{"compound": "calcium iron rhenium oxide (Ca3Fe2Re2O12)", "space_group": "P1", "method": "r2SCAN", "calculated band-gap energy [eV]": 0.00}
{"compound": "bismuth indium tantalum oxide (BiInTa2O8)", "space_group": "P-1", "system": "at 300 K", "method": "r2SCAN", "lattice thermal conductivity [W/m-K]": 2.2, "lattice thermal conductivity κ_pure of isotopically pure material [W/m-K]": 2.2, "phonon thermal conductivity κph in grains of size 100 nm [W/m-K]": 1.9, "lattice thermal diffusivity αL [mm²/s]": 0.88, "constant-volume volumetric heat capacity ρc_v [MJ/(m³ K)]": 2.54, "heat-capacity-weighted phonon–phonon linewidth in per cent of frequency": 3.5}
{"compound": "thallium silver manganese chloride (Tl3AgMn2Cl8)", "space_group": "P-3m1", "method": "r2SCAN+U+rVV10", "formation energy from the elements [eV/atom]": -1.22}
{"compound": "Tl2AgAsCl6", "space_group": "I4/m", "method": "r2SCAN+rVV10", "formation energy from the elements [eV/atom]": -0.98}
{"compound": "ZnPdF6", "space_group": "R-3", "system": "Cl on F's site", "method": "HSE06", "(+1/0) defect level above the top of the valence band [eV]": 0.87, "(+1/0) defect level below the bottom of the conduction band [eV]": 3.00}
{"compound": "D019 Fe3Sn", "space_group": "P63/mmc", "method": "r2SCAN with spin–orbit coupling", "MAE density [MJ/m³]": 1.15, "E_MAE [meV per magnetic atom]": 0.14, "μ₀H_a [T]": 1.8, "magnetic hardness parameter κ": 0.73, "theoretical maximum energy product [kJ/m³]": 539, "spin part of the magnetisation [T]": 1.65, "experiment": "magnetic anisotropy constant = -1.23 MJ/m³ (at 2 K, by magnetometry, on a single crystal), saturation magnetisation = 1.48 T (300 K)"}
{"compound": "Au-In-Ga compound AuInGa", "space_group": "F-43m", "method": "r2SCAN", "mean Bader basin volume V_Bader of Au [Å^3]": 25.6, "mean Bader basin volume V_Bader of In [Å^3]": 20.5, "mean Bader basin volume V_Bader of Ga [Å^3]": 18.4}
{"compound": "vertical HfSSe/MoSe2 heterostructure of monolayers", "method": "r2SCAN+rVV10", "interlayer adhesion energy [meV/Å^2]": 15.6, "separation between the two sheets [Å]": 3.51, "interface dipole [eV]": 0.0477}
{"compound": "iridium zinc boride (Ir2ZnB2)", "space_group": "I4/mmm", "method": "r2SCAN", "average interband ε₂ between 800 and 2500 nm": 19}
{"compound": "lead gadolinium fluoride (PbGdF5)", "space_group": "C2/c", "method": "r2SCAN", "shortest Gd–F bond length [Å]": 2.28, "shortest Pb–F bond length [Å]": 2.53}
{"compound": "V2CoGa", "space_group": "P4/mmm", "method": "r2SCAN", "N(EF) [per eV per atom]": 0.81}
{"compound": "La-Ni-Pd compound La4Ni2Pd", "space_group": "Cc", "method": "r2SCAN", "ρλ along the worst axis [×10⁻¹⁶ Ω m²]": 54.8}
{"compound": "tantalum niobium boride (Ta2NbB6)", "space_group": "R-3m", "method": "rMS-RPBEl", "formation energy from the elements [eV/atom]": -0.67}
{"compound": "(H3O)2SO4·6H2O", "space_group": "Cc", "method": "r2SCAN+rVV10 shifted to the HSE06 gap", "index of refraction at 589 nm for light polarized perpendicular to the ab-plane": 1.42, "nb(589 nm)": 1.45, "refractive index n along [100] at λ = 589 nm": 1.45}
{"compound": "Y-Cu-In compound YCuIn4", "space_group": "Cmcm", "method": "r2SCAN", "formation energy from the elements [eV/atom]": -0.31}
{"compound": "V(SeO3)2", "space_group": "P21/c", "method": "r2SCAN+U", "elastic stiffness C46 [GPa]": 9.5}